Computed values

At the EAM (force field) level, NiAgAl₂ (R3̄m, #166) (remark: doubtful: it relaxed to a cell whose proportions differ from the given one's by over 8%) shows an elastic modulus C44 of 27.50 GPa, a ν (Hill average) of 0.352, a polycrystalline P-wave velocity of 5.032 km s⁻¹, a polycrystalline shear wave velocity of 2.404 km s⁻¹ and a Debye characteristic temperature from elastic data of 322.9 K.
At the SevenNet-l3i5 (machine-learned potential) level, InAuPdSn (P3m1) shows an elastic modulus C44 of 21.14 GPa and a ν (Hill average) of 0.410.
At the PET-OMAD-S (machine-learned potential) level, Ge₃Si₅ (P4̄m2, #115) shows an elastic modulus C44 of 59.28 GPa, a ν (Hill average) of 0.252, a hardness (Vickers, empirical estimate) of 7.157 GPa, a polycrystalline P-wave velocity of 6.335 km s⁻¹, a polycrystalline shear wave velocity of 3.649 km s⁻¹ and a Debye characteristic temperature from elastic data of 438.0 K.
According to EAM (force field), NiCuAl₂ (R3m, #160) (remark: doubtful: it relaxed to a cell whose proportions differ from the given one's by over 8%) has an elastic modulus C44 of 30.77 GPa, a ν (Hill average) of 0.336, a polycrystalline P-wave velocity of 4.826 km s⁻¹, a polycrystalline shear wave velocity of 2.401 km s⁻¹ and a Debye characteristic temperature from elastic data of 331.9 K.
According to PET-OMAD-S (machine-learned potential), Nb₄CN₃ (P4/mmm, #123) has an elastic modulus C44 of 108.8 GPa, a ν (Hill average) of 0.288, a polycrystalline P-wave velocity of 7.799 km s⁻¹, a polycrystalline shear wave velocity of 4.252 km s⁻¹ and a Debye characteristic temperature from elastic data of 642.1 K.
At the DFT-PBEsol level, AlB₂N₂P (P3m1, #156) ((0001) in-plane biaxial strain of -2%) shows an elastic modulus C44 of 61.51 GPa, an E(ε) − E(0) of 10.94 meV/atom, an avg. in-plane stress (+ = tension) of -9.408 GPa, a ν (Hill average) of 0.303, a polycrystalline P-wave velocity of 10.48 km s⁻¹ and a polycrystalline shear wave velocity of 5.569 km s⁻¹.
According to MACE-MPA-0 (machine-learned potential), PtAgCu₂ (I4̄m2, #119) has an elastic modulus C44 of 54.38 GPa and a ν (Hill average) of 0.388.
At the DFT (LDA) level, body-centered cubic vanadium (external pressure of 12 GPa) shows an elastic modulus C44 of 7.31 GPa, a ν (Hill average) of 0.451, a polycrystalline P-wave velocity of 6.347 km s⁻¹, a polycrystalline shear wave velocity of 1.891 km s⁻¹ and a Debye characteristic temperature from elastic data of 281.1 K. In the lab, V (Im-3m) at ambient pressure shows a C44 of 42.6 GPa (single crystal, 300 K), a longitudinal speed of sound of 6023 m/s (293 K), a transverse speed of sound of 2774 m/s, or 2.774 km/s (293 K) and a Debye temperature of 380 K (low-temperature value). In the lab, V (bcc, Im-3m) at ambient pressure shows a Poisson's ratio of 0.363.
According to PET-OMAD-S (machine-learned potential), MgCdZnS₃ (P3m1, #156) has an elastic modulus C44 of 16.60 GPa, a ν (Hill average) of 0.353, a polycrystalline P-wave velocity of 4.884 km s⁻¹, a polycrystalline shear wave velocity of 2.326 km s⁻¹ and a Debye characteristic temperature from elastic data of 277.5 K.
According to SevenNet-l3i5 (machine-learned potential), ZrSiC₂ (R3m, #160) (remark: doubtful: the cell is unstable against strain in DFT) has an elastic modulus C44 of 27.26 GPa, a ν (Hill average) of 0.348, a polycrystalline P-wave velocity of 7.149 km s⁻¹, a polycrystalline shear wave velocity of 3.450 km s⁻¹ and a Debye characteristic temperature from elastic data of 480.1 K.
According to PET-OMAD-S (machine-learned potential), GaAl₃Sb₄ (P4̄m2, #115) has an elastic modulus C44 of 37.04 GPa, a ν (Hill average) of 0.250, a hardness (Vickers, empirical estimate) of 4.294 GPa, a polycrystalline P-wave velocity of 4.323 km s⁻¹, a polycrystalline shear wave velocity of 2.495 km s⁻¹ and a Debye characteristic temperature from elastic data of 268.5 K.
At the PET-OMAD-S (machine-learned potential) level, InAlSb2 (P-4m2) shows an elastic modulus C44 of 31.23 GPa, a ν (Hill average) of 0.279, a hardness (Vickers, empirical estimate) of 3.632 GPa, a polycrystalline P-wave velocity of 3.945 km s⁻¹, a polycrystalline shear wave velocity of 2.184 km s⁻¹ and a Debye characteristic temperature from elastic data of 228.8 K.